Computed values

B2 ScRu (space group Pm-3m) / r²SCAN / resistivity ρ at 300 K: 6.7 micro-ohm cm
hcp Y (space group P63/mmc), at 3 GPa / r²SCAN / resistivity ρ at 300 K: 63.8 micro-ohm cm; vs measured: Y (P63/mmc) at ambient pressure: resistivity = 58.5 μΩ cm (295 K, ideal, residual resistivity subtracted)
C49 titanium disilicide / r²SCAN / resistivity ρ at 300 K: 17.1 micro-ohm cm; vs measured: resistivity = 123 μΩ cm (C49)
TaNbMo2 (space group No. 225) / r²SCAN / resistivity ρ at 300 K: 4.6 micro-ohm cm
fcc Ir (space group Fm-3m), +4.5% shear strain between [001] and [110] / GGA-PBEsol / resistivity ρ at 300 K: 4.7 micro-ohm cm; vs measured: unstrained Ir (Fm-3m): resistivity = 4.7 μΩ cm (polycrystal, 273 K, handbook value)
BaAl4 (space group No. 139) / r²SCAN / resistivity ρ at 300 K: 23.2 micro-ohm cm
Li4ZnAl3 (space group No. 115) / GGA-PBEsol / resistivity ρ at 300 K: 7.3 micro-ohm cm
CrB-type NbB (space group Cmcm), +0.5% uniaxial strain along [010] / GGA-PBEsol / resistivity ρ at 300 K: 9.1 micro-ohm cm; vs measured: unstrained NbB (CrB type, Cmcm): resistivity = 64.5 μΩ cm (298 K)